monoclinic AlVCl$_{6}$ (space group C2/c)
functional: r2SCAN+U+rVV10
Neel temperature: 1.5 K
mean field temperature: 3.3 K
Curie Weiss temperature: -3.7 K

La2CuO4 (space group Cmce)
functional: r2SCAN
Neel temperature: 247 K
mean field temperature: 462 K
Curie Weiss temperature: -222 K
magnon bandwidth: 495 meV
fastest magnon speed: 170 km/s
experiment: Néel temperature 300 K (approximate value)

La3GdO4Cl4 (space group Pmm2)
functional: r2SCAN
Neel temperature: 0.51 K
mean field temperature: 1.9 K
Curie Weiss temperature: -1.6 K
magnon bandwidth: 0.15 meV
fastest magnon speed: 0.080 km/s

monoclinic strontium chromite (space group P2$_{1}$/m)
functional: r2SCAN
Neel temperature: 221 K
mean field temperature: 332 K
Curie Weiss temperature: -131 K
magnon bandwidth: 127 meV
fastest magnon speed: 30 km/s
experiment: SrCrO3 (tetragonal perovskite, P4/mmm): Néel temperature 40 K (approximate; minority tetragonal phase)

orthorhombic manganese molybdate (space group Cmcm)
functional: r2SCAN+U
Neel temperature: 15 K
mean field temperature: 24 K
Curie Weiss temperature: -29 K
magnon bandwidth: 2.6 meV
fastest magnon speed: 1.2 km/s
slowest magnon speed: 0.50 km/s
experiment: MnMoO4 (C2/m): Néel temperature 10.7 K, Curie-Weiss temperature -31 K (single crystal, Curie-Weiss fit above 30 K)

monoclinic C$_{7}$H$_{5}$MnNO$_{5}$ (space group P2$_{1}$/c)
functional: r2SCAN+rVV10
Neel temperature: 6.5 K
mean field temperature: 12 K
Curie Weiss temperature: -14 K
magnon bandwidth: 1.4 meV
fastest magnon speed: 0.89 km/s
slowest magnon speed: 0.31 km/s

cubic ZnMnIn$_{2}$F$_{6}$ (space group Fm-3m)
functional: r2SCAN+U
Neel temperature: 2.2 K
mean field temperature: 5.5 K
Curie Weiss temperature: -15 K
magnon bandwidth: 1.1 meV
fastest magnon speed: 0.70 km/s
slowest magnon speed: 0.14 km/s

NiPS3 (space group R-3)
functional: r2SCAN
Neel temperature: 113 K
mean field temperature: 219 K
Curie Weiss temperature: -147 K
fastest magnon speed: 41 km/s
experiment: NiPS3 (C2/m): Néel temperature 160 K, Curie-Weiss temperature -712 K

MgNiF5 (space group C2/c)
functional: r2SCAN+U
Neel temperature: 15 K
mean field temperature: 101 K
Curie Weiss temperature: -97 K

monoclinic ZnNiScO$_{4}$ (space group C2/c)
functional: r2SCAN+U
Neel temperature: 37 K
mean field temperature: 46 K
Curie Weiss temperature: 42 K
magnon bandwidth: 44 meV
fastest magnon speed: 3.1 km/s
slowest magnon speed: 2.1 km/s

Ba3CaFe2O9 (space group P63/mmc)
functional: r2SCAN+U
Neel temperature: 21 K
mean field temperature: 52 K
Curie Weiss temperature: -80 K
magnon bandwidth: 11 meV
fastest magnon speed: 6.1 km/s
slowest magnon speed: 1.2 km/s

triclinic MnInF$_{4}$ (space group P-1)
functional: r2SCAN+U
Neel temperature: 18 K
mean field temperature: 33 K
Curie Weiss temperature: -36 K
magnon bandwidth: 3.6 meV
fastest magnon speed: 1.8 km/s
slowest magnon speed: 0.62 km/s

monoclinic Ag$_{3}$BiCl$_{7}$ (space group Cm)
functional: r2SCAN+rVV10
Neel temperature: 11 K
mean field temperature: 16 K
Curie Weiss temperature: 5.8 K
magnon bandwidth: 13 meV
fastest magnon speed: 4.7 km/s
slowest magnon speed: 1.4 km/s

orthorhombic CsCuScS$_{3}$ (space group Cmcm)
functional: r2SCAN
Neel temperature: 47 K
mean field temperature: 93 K
Curie Weiss temperature: 82 K
magnon bandwidth: 125 meV

FrRuF6 (space group R-3m)
functional: r2SCAN
Neel temperature: 2.8 K
mean field temperature: 3.8 K
Curie Weiss temperature: -4.0 K
magnon bandwidth: 0.67 meV
fastest magnon speed: 0.34 km/s

monoclinic Bi$_{2}$CuTiO$_{6}$ (space group P2$_{1}$/c)
functional: r2SCAN+U
Neel temperature: 9.7 K
mean field temperature: 22 K
Curie Weiss temperature: -17 K
magnon bandwidth: 13 meV
fastest magnon speed: 8.7 km/s
slowest magnon speed: 0.72 km/s

orthorhombic FeInGaO$_{4}$ (space group Imma)
functional: r2SCAN+U
Neel temperature: 15 K
mean field temperature: 26 K
Curie Weiss temperature: -44 K
magnon bandwidth: 4.5 meV
fastest magnon speed: 2.1 km/s

rhombohedral GaTiV$_{2}$O$_{6}$ (space group R3)
functional: r2SCAN+U
Neel temperature: 61 K
mean field temperature: 124 K
Curie Weiss temperature: 98 K
magnon bandwidth: 59 meV
fastest magnon speed: 1.5 km/s
slowest magnon speed: 1.0 km/s

orthorhombic Gd$_{2}$UN$_{4}$ (space group Pbam)
functional: r2SCAN
Neel temperature: 12 K
mean field temperature: 18 K
Curie Weiss temperature: 12 K
magnon bandwidth: 2.5 meV
fastest magnon speed: 0.22 km/s
slowest magnon speed: 0.14 km/s

orthorhombic Tl$_{3}$Ni$_{2}$F$_{7}$ (space group Cmmm)
functional: r2SCAN+U+rVV10
Neel temperature: 111 K
mean field temperature: 209 K
Curie Weiss temperature: -219 K
magnon bandwidth: 54 meV
fastest magnon speed: 22 km/s

orthorhombic V$_{3}$W$_{2}$Cr (space group Cmmm)
functional: r2SCAN
Neel temperature: 417 K
mean field temperature: 724 K
Curie Weiss temperature: -812 K
magnon bandwidth: 571 meV
fastest magnon speed: 120 km/s
slowest magnon speed: 58 km/s

orthorhombic SrCrF$_{5}$ (space group P2$_{1}$2$_{1}$2$_{1}$)
functional: r2SCAN+U
Neel temperature: 1.4 K
mean field temperature: 2.9 K
Curie Weiss temperature: -2.1 K
magnon bandwidth: 0.57 meV
fastest magnon speed: 0.18 km/s
slowest magnon speed: 0.08 km/s
experiment: SrCrF5 (phase not stated): Curie-Weiss temperature -18 K (magnetic susceptibility)

monoclinic Ca$_{2}$NiWO$_{6}$ (space group C2/m)
functional: r2SCAN+U
Neel temperature: 32 K
mean field temperature: 41 K
Curie Weiss temperature: -47 K
magnon bandwidth: 11 meV
fastest magnon speed: 7.7 km/s
experiment: Ca2NiWO6 (P21/c): Néel temperature 52.5 K (by magnetic susceptibility, on a polycrystal)

monoclinic Zn$_{2}$NiAsO$_{6}$ (space group C2/c)
functional: r2SCAN+U
Neel temperature: 5.2 K
mean field temperature: 14 K
Curie Weiss temperature: -11 K
magnon bandwidth: 7.7 meV
fastest magnon speed: 2.7 km/s
slowest magnon speed: 1.2 km/s